formula, symmetry, case, theory, remark, result, measured
RbBaCrCl6 (rubidium barium chromium chloride), "P-31c, No. 163", -, r²SCAN+U+rVV10, -, cell volume per atom 30.9 Å³/atom, -
Ca2PN3, "Cmce, No. 64", n-type carriers, HSE06 with spin–orbit coupling, -, Seebeck coefficient α for a doping density of 1e+18/cm³ at room temperature -438 μV K⁻¹; Seebeck coefficient α for a doping density of 1e+19/cm³ at room temperature -246 μV K⁻¹; Seebeck coefficient α for a doping density of 1e+20/cm³ at room temperature -106 μV K⁻¹; Seebeck coefficient α for a doping density of 1e+21/cm³ at room temperature -54 μV K⁻¹, -
Na2HoTmS4 (sodium holmium thulium sulfide), "P2/m, No. 10", -, r²SCAN shifted to the HSE06 gap, -, "n(589 nm, E ⊥ ab) 2.22; refractive index n along [010] at λ = 589 nm 2.36; refractive index for 589 nm light polarised parallel to the a-axis 2.36", -
intermetallic Sc3NiIr2, "P-3m1, No. 164", -, r²SCAN, -, Fermi-level density of states 0.45 per eV per atom, -
Y2Ag2Te3Se, Cm, -, GGA-PBEsol, -, bulk modulus 48 GPa, -
PdNiSn2, P-3m1, "(10-10) surface, 6.9 Å film", AM05, doubtful: it includes the strain energy of another functional's geometry, surface energy 1.19 J m⁻², -
Au2SnS3 (gold tin sulfide), "Cmc21, No. 36", n-type carriers, HSE06 with spin–orbit coupling, -, Seebeck coefficient α for a doping density of 1e+18/cm³ at room temperature -516 μV K⁻¹; Seebeck coefficient α for a doping density of 1e+19/cm³ at room temperature -321 μV K⁻¹; Seebeck coefficient α for a doping density of 1e+20/cm³ at room temperature -147 μV K⁻¹; Seebeck coefficient α for a doping density of 1e+21/cm³ at room temperature -43 μV K⁻¹, -
FrDyCdSe3 (francium dysprosium cadmium selenide), "Cmcm, No. 63", -, r²SCAN+rVV10 shifted to the HSE06 gap, 4f levels left out, energy at which direct absorption first reaches 1 per micrometre 3.07 eV; calculated onset energy in excess of the band gap Eg 0.11 eV; energy at which direct absorption first reaches 10 per micrometre 3.58 eV; coefficient of direct absorption for 589 nm light 0.00 per μm; limiting efficiency of a 0.5-micrometre-thick solar cell based on the direct absorption spectrum 3.9 %, -
(NH4)3Fe(PO3F)2F2, P21/m, -, r²SCAN+U+rVV10, -, b-axis hole effective mass 1.4 mₑ, -
intermetallic CsHg3Bi, "Cmcm, No. 63", (100) facet, r²SCAN+rVV10, -, electron work function 3.59 eV, -
Nb3V3C4 (niobium vanadium carbide), "Amm2, No. 38", -, LDA, -, electronic density of states near the Fermi level (within about 0.4 eV) 0.518 states/eV per atom; ΔH_mix relative to Nb3C2 (P4/mbm) and V3C2 (P4/mbm) 149.9 meV atom⁻¹, -
DyPS4, "I41/acd, No. 142", "N substituting for S, 32g site at (0.07, 0.0, 0.84)", r²SCAN with HSE06 band edges, -, FWHM at room temperature of the luminescence from electron capture by a centre of charge 0 0.50 eV, -
intermetallic Ca2AgIn, "Fm-3m, No. 225", -, r²SCAN, -, net magnetization 0.00 μB per atom, -
LaNiIn4, Cmcm, -, r²SCAN, -, bulk modulus 72 GPa, -
Ba4TiSb4 (barium titanium antimonide), "P42/nmc, No. 137", -, r²SCAN+rVV10 and r²SCAN, -, Frohlich constant for electrons 1.15; electron polaron binding energy 19 meV; e⁻ polaron eff. mass 0.75 mₑ; Fröhlich coupling constant α for holes 1.19; hole-polaron binding energy Eb 20 meV; h⁺ polaron eff. mass 0.88 mₑ, -
Ba3Pb2MgO6, P-3m1, -, r²SCAN shifted to the HSE06 gap, -, ordinary-ray index of refraction at a wavelength of 589 nm 2.27; c-axis refractive index at 589 nm 2.25, -
D03 Fe3Ga, -, -, OFR2, -, heat of formation -0.07 eV per atom, -
ZrTi2AlB (zirconium titanium aluminum boride), "P4/mmm, No. 123", -, r²SCAN, -, lowest zone-center optical phonon frequency (negative if imaginary) 166.7 1/cm, -
LaAu4Zn9, I4/mcm, -, r²SCAN, -, per-atom electron population of the occupied Zn(3d) states 10; centroid of the occupied Zn 3d PDOS (EF = 0) -7.59 eV, -
CuMnGaO4, P4122, -, r²SCAN+U, -, bulk/shear modulus ratio 2.71; longitudinal wave speed cL 6.76 km s⁻¹; transverse sound velocity 3.36 km s⁻¹; Debye sound velocity vD 3.77 km s⁻¹; characteristic Debye temperature Θ 516 K; lower limit of lattice thermal conductivity 1.6 W/mK, -
FrMgInF6 (francium magnesium indium fluoride), "Imma, No. 74", -, HSE06, -, calculated minimum direct energy gap 6.89 eV; bandgap calculated with spin–orbit coupling (SOC) 6.81 eV; calculated direct band gap with SOC 6.89 eV, -
intermetallic CoNi6Pd, "Fm-3m, No. 225", "double counting: fixed, bands: r2scan, kelvin: 600", r²SCAN+DMFT at 600 K with a fixed double counting, -, "DMFT magnetic-ion character of the band-edge states (lesser of the two edge values, 0 if there is no gap or a broad band defines it) 0.00 %", -
A15 V3Co, -, -, r²SCAN, -, "absorption cross section per particle volume (C_abs/V) for a small sphere immersed in water, 400 to 700 nm 9.5 μm²/μm³; absorption cross section per particle volume (C_abs/V) for a small sphere immersed in water, 700 to 1350 nm 2.3 μm²/μm³", -
intermetallic U2Ta, "P6/mmm, No. 191", -, GGA-PBEsol, -, cell volume per atom 18.6 Å³/atom, -
K2U3O8(TeO3)2, "P-1, No. 2", -, r²SCAN, -, high-frequency dielectric constant 3.79; ionic contribution to the dielectric constant 11.7; refractive index n 1.95; linear birefringence 0.358; optical reflectivity at photon energies below Eg 0.103; electronic polarizability 41.2 Å³ per formula unit, -
HoCuS2 (holmium copper sulfide), "Pnma, No. 62", "(100) facet, S termination above Ho", r²SCAN, -, surface energy 0.63 J m⁻², -
La3SnN2, Pmmn, "(001) surface, ending in Sn over 2 La", r²SCAN+rVV10, -, out-of-plane displacement of outer tin atoms (positive away from the slab centre) -0.19 Å, -
Ca2CuP2 (calcium copper phosphide), "C2/m, No. 12", -, r²SCAN, -, wavelength of the reflectance dip 630 nm; reflectance at the dip 34 %, -
BaSrZn2SiSn, "P3m1, No. 156", -, r²SCAN+SOC, -, electronic density of states near the Fermi level (within about 0.2 eV) 0.234 states/eV per atom, -
Ba2Bi2CuMgF14, "C2/c, No. 15", -, r²SCAN+U, -, calculated minimum direct energy gap 3.10 eV; bandgap calculated with spin–orbit coupling (SOC) 3.06 eV, -
NiPS3, "C2/m, No. 12", -, GGA-PBE, -, spin magnetic moment of Ni 1.15 μB, "ordered moment = 1.05 μB (monoclinic layered honeycomb, for Ni, quoted from earlier experiment)"
orthorhombic perovskite PrRhO3, -, temperature: 300, Boltzmann equation in r²SCAN+rVV10, -, "r²SCAN+rVV10 κl,avg at room temperature 7.9 W/mK; smallest principal value of the lattice thermal conductivity tensor at room temperature from the Boltzmann transport equation with r²SCAN 7.40 W/mK; ratio of largest to smallest principal lattice thermal conductivity at room temperature from the phonon Boltzmann equation at the r²SCAN level 1.13; mean relative phonon linewidth at room temperature (BTE, r2SCAN) 1.70 %; relative coherence contribution to the lattice thermal conductivity at room temperature (BTE, r2SCAN) 4.00 %", -